## Al2AmCl8 [P2/c]
r2SCAN+rVV10 results
E_hull: 1 meV atom⁻¹
cohesive energy per atom: 3.93 eV/atom
ρ_calc: 3.27 g cm⁻³
ΔHf (incl. SOC): -2.034 eV/atom

## Y3Ag2In [P4/mmm], (110) surface, 5.1 Å film
r2SCAN+SOC results
remark: doubtful: it includes the strain energy of another functional's geometry
surface energy: 1.1 J m⁻²

## In0.8125Ga0.1875Sb–InAs0.4375Sb0.5625 heterointerface (substrate: InAs0.4375Sb0.5625(001))
HSE06 + SOC results
remark: a layer has next to no gap
Ec(second layer) - Ec(first layer): -0.371 eV
Ev(first layer) - Ev(second layer): 0.268 eV
calculated bandgap of the first layer: 0.117 eV
calculated bandgap of the second layer: 0.014 eV

## ZnSe, Zr-on-Zn substitution
r2SCAN with HSE06 band edges results
remark: further charges may be stable
zero-phonon line (ZPL) for hole capture at q = +1: 1.35 eV
Franck-Condon shift dFC for capture of a hole by a center of charge +1: 0.32 eV
mean energy of the phonons coupled to hole capture by a centre of charge +1: 25 meV
lower-bound estimate of the Huang–Rhys parameter S for hole trapping in charge state +1: 12.8
classical barrier ΔEb for non-radiative hole capture in the +1 charge state: 0.84 eV
peak emission energy Eem for hole capture at charge +1 (if radiative): 1.03 eV

## LiCaBrCl2 [P21/m, No. 11]
r2SCAN+rVV10 results
calculated bandgap energy: 5.7 eV

## Rb4NaPa3Se8 [R-3m, No. 166]
r2SCAN+rVV10 results
⟨V_Bader⟩(Rb): 28.6 Å^3
⟨V_Bader⟩(Na): 9.6 Å^3
⟨V_Bader⟩(Pa): 22.4 Å^3
⟨V_Bader⟩(Se): 39.0 Å^3

## CaMn3(P2O7)2 [P21/c]
r2SCAN+U results
total magnetic moment per atom: 0.2 μ_B/atom

## NH4GaBP2O8(OH) [P21/c]
r2SCAN results
shear modulus: 33.3 GPa
modulus of elasticity in tension: 82.6 GPa
lateral contraction ratio ν: 0.24
ρ_calc: 2.79 g cm⁻³
inverse volume compressibility: 43.6 GPa
universal elastic anisotropy index: 2.0

## InVO4 [Pnc2]
r2SCAN results
ratio of bulk modulus to shear modulus: 2.72
longitudinal speed of sound: 6.22 km s⁻¹
transverse acoustic velocity: 3.09 km s⁻¹
mean sound speed: 3.47 km s⁻¹
Debye temperature θD: 459 K
minimum lattice thermal conductivity: 1.4 W m-1 K-1

## Sr2Ta2O7 [Fd-3m, No. 227]
r2SCAN results
⟨V_Bader⟩(Sr): 16.2 Å^3
⟨V_Bader⟩(Ta): 9.1 Å^3
⟨V_Bader⟩(O): 14.3 Å^3

## Ag2Au9Sb [P4/mmm, No. 123]
r2SCAN results
occupation n_5p per Sb atom: 3.5
mean energy of the filled antimony 5p states measured from the Fermi level: -4.18 eV

## CrO(OH) [R3m, No. 160]
r2SCAN+U+rVV10 results
enthalpy of formation: -1.9 eV/atom
experimental value: Cr2O3(H2O) (phase not stated): formation enthalpy = -358 kcal/mol (298 K)

## Ba3LaSn2O9 [P-3m1]
r2SCAN results
worst-axis ρ0λ: 94.4 ×10⁻¹⁶ Ω m²
degree of transport spin polarisation: -99 %

## GeSe [R3m, No. 160]
r2SCAN results
remark: signs depend on the cell's orientation
piezoelectric strain constant d15: 105 pC/N
piezoelectric strain constant d22: -44.5 pC/N
piezoelectric strain constant d31: -24.6 pC/N
piezoelectric strain constant d33: 122 pC/N

## SrPd2Ga5 [Immm]
r2SCAN results
⟨V_Bader⟩(Sr): 19.0 Å^3
⟨V_Bader⟩(Pd): 21.6 Å^3
⟨V_Bader⟩(Ga): 17.6 Å^3

## ordered Zn0.375Cd0.625Te [P1, No. 1]
GW (G₀W₀@r2SCAN) results
calculated bandgap energy: 1.8 eV

## MoSe3SBr [P-1]
r2SCAN+rVV10 results
E_hull: 22 meV atom⁻¹
cohesive energy per atom: 3.58 eV/atom
ρ_calc: 4.97 g cm⁻³

## C6H4FeN3O4S [P-1, No. 2]
r2SCAN+rVV10 results
band gap pressure coefficient: -90.5 meV/GPa
calculated derivative of the band gap with respect to ln V: 1.06 eV
calculated direct band gap deformation potential ∂Eg,dir/∂ln V: 1.13 eV
logarithmic volume derivative of the magnetic moment: 0.79
inverse volume compressibility: 11.8 GPa

## alpha-WP2
r2SCAN results
atomic volume: 15 Å³/atom
experimental value: volume = 14.60 Å³/atom (diffraction)

## CePH [P63/mmc, No. 194]
r2SCAN results
energy offset between the first and second valence bands: 0.59 eV

## Zr2SSeTe2 [R3m, No. 160]
r2SCAN+rVV10 results
remark: doubtful: it includes the strain energy of another functional's geometry
enthalpy of formation: -1.2 eV/atom

## Ba2CuHgO4 [P4/mmm, No. 123]
r2SCAN results
one-dimensional rms displacement of Ba atoms at 298 K: 0.084 Å
one-dimensional rms displacement of Cu atoms at 298 K: 0.076 Å
one-dimensional rms displacement of Hg atoms at 298 K: 0.114 Å
one-dimensional rms displacement of O atoms at 298 K: 0.110 Å

## Cs8SnSb4 [Fd-3m, No. 227]
HSE06 results
calculated bandgap energy: 0.6 eV

## BN on PdS2
r2SCAN+rVV10 with HSE06 band edges results
Ec(top layer) - Ec(bottom layer): 2.88 eV

## interface between a-Si0.8Ta0.2O1.8N0.2 and GaN
r2SCAN with hybrid band edges results
remark: a learned potential made the glass
VBO (barrier for holes): 1.464 eV

## Ta3V3Pt2 [R32, No. 155]
r2SCAN results
plasma energy ħω_p: 2.61 eV
square root of the mean-square Fermi velocity: 2.31 ×10⁵ m/s
bulk resistivity × electron mean free path: 18.6 ×10⁻¹⁶ Ω m²
minimum plasma frequency: 2.55 eV
maximum plasma frequency: 2.64 eV
ρ0λ along the best axis: 18.3 ×10⁻¹⁶ Ω m²

## ZnWO4 [P2/c, No. 13]
r2SCAN results
ρ_calc: 7.91 g cm⁻³
E_compound − E_competing phases: -54 meV atom⁻¹
cohesive energy per atom: 5.61 eV/atom
experimental value: density = 7.8 g/cm³ (experimental density)

## C12H13N5O2S [P-1]
r2SCAN+rVV10 results
electron effective mass mn* (density of states): 7.1 mₑ
NC (300 K): 4.8e+20 per cm³
splitting between the lowest and second-lowest conduction bands: 0.08 eV
hole effective mass mh*: 23 mₑ
valence-band density-of-states effective mass: 13 mₑ
300 K effective density of valence-band states NV: 1.2e+21 per cm³

## BaLa2In2S7 [Pbam, No. 55], on the r2SCAN structure
mBJ results
calculated smallest direct band-gap energy Eg,dir: 2.18 eV

## Sr2CoO4 [P21/c]
r2SCAN+U results
occupation n_3d per Co atom: 6.7
VBM-referenced center of mass of the occupied Co 3d partial DOS: -4.96 eV
occupation n_2p per O atom: 5.1
VBM-referenced center of mass of the occupied O 2p partial DOS: -1.87 eV

## 3C-SiC [F-43m, No. 216], C monovacancy complexed with a N-on-C substitution
r2SCAN results
lowest energy found relative to the nearest-neighbour configuration for defects 4.36 Å apart in charge state +1: 0.13 eV

## Ti3VWC5 [R3m, No. 160]
N12 results
density of states within about 0.4 eV of the Fermi energy: 0.387 states/eV per atom